DFT results

We ran r²SCAN on Tl$_2$Te$_3$ (space group Cc, monoclinic) and found that its energy of formation is -0.20 eV/atom. In experiments on Tl2Te3 (C2/c), the formation enthalpy is -90.2 kJ/mol, or -0.187 eV per atom (at 298 K, by electromotive force measurements).

We ran r²SCAN on BiLi$_3$F$_6$ (space group Pmn2$_1$, orthorhombic) and found that its net moment is 0.00 μB/atom.

We ran PBE on Cd$_2$PF (space group R$\bar{3}$m, rhombohedral) (external pressure of 10 GPa) (remark: doubtful: so small a gap may close between the k-points) and found that its calculated band gap is 0.02 eV.

When NaCl-type CaS (uniaxial strain ∥ [001]: -1%) is calculated with PBE+D4, the calculated smallest direct gap is 3.104 eV. In experiments on unstrained CaS (NaCl type, Fm-3m), the smallest direct gap is 5.34 eV (single crystal, 2 K, direct gap at X point).

We ran r²SCAN on U$_2$SiB (space group Pmn2$_1$, orthorhombic) and found that its volume is 16.6 Å³/atom.

We ran r²SCAN on TcMoNa$_2$O$_6$ (space group P$\bar{1}$, triclinic) and found that its net moment is 0.00 μB/atom.

When Rb$_2$O$_2$·2H$_2$O (space group Immm, orthorhombic) is calculated with r²SCAN+rVV10, the volume is 12.0 Å³/atom.

When GaCaSiH (space group P3m1, trigonal) ((0001) plane strained biaxially by -1.5%) is calculated with PBEsol (remark: without LO-TO splitting), the top optical phonon is 1154 cm-1.

We ran r²SCAN+U on WMnNaCl$_6$ (space group R3, rhombohedral) and found that its density is 3.64 g/cm³ and its energy above competing phases is 44 meV/atom.

We ran r²SCAN on LuIrGa (space group Pnma) (no spin) and found that its energy of formation is -0.96 eV/atom.

When PdSeS (space group Cm) is calculated with r²SCAN+rVV10, the energy of formation is -0.28 eV/atom.

When NbTaCuSe$_4$ (space group P2/m, monoclinic) is calculated with r²SCAN+rVV10, the bulk modulus is 89 GPa, the shear modulus is 44 GPa and the Young's modulus is 114 GPa.

We ran r²SCAN on half-Heusler PdTiSb and found that its density is 7.60 g/cm³, its energy above competing phases is 79 meV/atom, its cohesive energy is 4.34 eV/atom and its states at Fermi level is 0.74 per eV per atom.

We ran r²SCAN+rVV10 on LuHO (space group P4$_2$/mmc, tetragonal) and found that its volume is 11.3 Å³/atom.

When SnPbCs$_2$ (space group Cmm2, orthorhombic) is calculated with r²SCAN, the net moment is 0.00 μB/atom.

When 2H-WS2 (space group P63/mmc) is calculated with r²SCAN+rVV10, the exfoliation energy is 22.6 meV/Å².

We ran rev-vdW-DF2+U on a V$_{\mathrm{Hf}}^{×}$ center in Mo$_2$ZrHfSi$_2$ (space group Pmc2$_1$, orthorhombic) (24-atom simulation cell) and found that its density of states within about 0.4 eV of the Fermi level is 0.401 states/eV per atom.

We ran r²SCAN+rVV10 on K6NaAuSe3 (space group P63mc) and found that its density is 3.28 g/cm³, its energy above competing phases is 46 meV/atom and its cohesive energy is 2.76 eV/atom.

We ran r²SCAN on Zr$_2$LiN$_3$ (space group Immm, orthorhombic) and found that its Fröhlich coupling α of the electrons is 0.81, its binding of the electrons' large polaron is 65.0 meV, its Fröhlich coupling α of the holes is 1.01, its binding of the holes' large polaron is 80.1 meV and its mean energy of the longitudinal polar phonons is 79 meV.

When BaTeO$_3$ (space group R3m, rhombohedral) is calculated with r²SCAN, the density-of-states mass of the electrons is 1.45 mₑ, the electron mass in the lightest direction is 0.46 mₑ, the electron mass in the heaviest direction is 0.80 mₑ, the electrons' distance to the next band at their edge is 0.00 eV, the density-of-states mass of the holes is 2.42 mₑ and the hole mass in the lightest direction is 0.68 mₑ.

We ran r²SCAN+rVV10 fit to orders, Monte Carlo on FeAsO$_4$ (space group I4$_1$md, tetragonal) (transition: Néel) and found that its Néel temperature by the fit to orders is 223 K.

When AlInP$_2$ (space group P$\bar{4}$m2, tetragonal) (lattice fixed to that of GaAlP$_2$) is calculated with PBEsol, the mean distance to the nearest neighbour is 2.327 Å and the mean distance from the In site to its 4 nearest neighbours is 2.436 Å.

We ran r²SCAN+rVV10 on AlSeCl (space group Pca2$_1$, orthorhombic) and found that its energy of formation is -1.37 eV/atom.

When PtBr$_4$ (space group P2$_1$/c, monoclinic) is calculated with r²SCAN+rVV10, the density is 6.06 g/cm³, the energy above competing phases is 7 meV/atom and the cohesive energy is 2.72 eV/atom. In experiments on PtBr4 (Pbca), the cohesive energy is 2.43 eV per atom (heats of formation).

When NiSi2 (space group Fm-3m) is calculated with r²SCAN, from the optical spectrum, the plasma energy of the free electrons is 5.37 eV. Experiment gives NiSi2 (Fm-3m) a plasma energy of 4.6 eV.

We ran PBEsol on Al5In3P2Bi2Sb4 (space group Cm) and found that its density is 5.135 g/cm³, its mean distance to the nearest neighbour is 2.573 Å, its lattice constant a is 14.37 Å, its lattice constant b is 8.656 Å, its lattice constant c is 10.37 Å and its β of the conventional cell is 133.5 °.

When trigonal YOF (external pressure of 5 GPa) is calculated with HSE06, the calculated smallest direct gap is 6.805 eV. As measured, YOF (R-3m) at ambient pressure has a band gap of 7.2 eV (powder).

When La2BeCrO6 (space group Fm-3m) is calculated with r²SCAN, the volume is 10.7 Å³/atom.

When TiCrCs$_2$Cl$_6$ (space group C2/m, monoclinic) is calculated with r²SCAN+U+rVV10 (remark: the magnetic order is undecided), the net moment is 0.00 μB/atom.

We ran Boltzmann equation in r²SCAN on LiNbO3-type ZnGeO$_3$ and found that its mean lattice thermal conductivity in r2SCAN at 300 K is 10.46 W/(m K).

When MgAlSi (space group P4/nmm) is calculated with PET-OMAD-S (machine-learned potential), the energy of formation is -0.02 eV/atom.

When alpha-cristobalite SiO$_2$ (uniaxial strain ∥ [100]: +2.4%) is calculated with PBEsol, the mean electron mass is 0.55 m_e. In the lab, SiO2 (amorphous) shows an electron mass of 0.5 m_e (film, tunnelling effective mass, thermally grown thin oxide, Fowler-Nordheim tunnelling).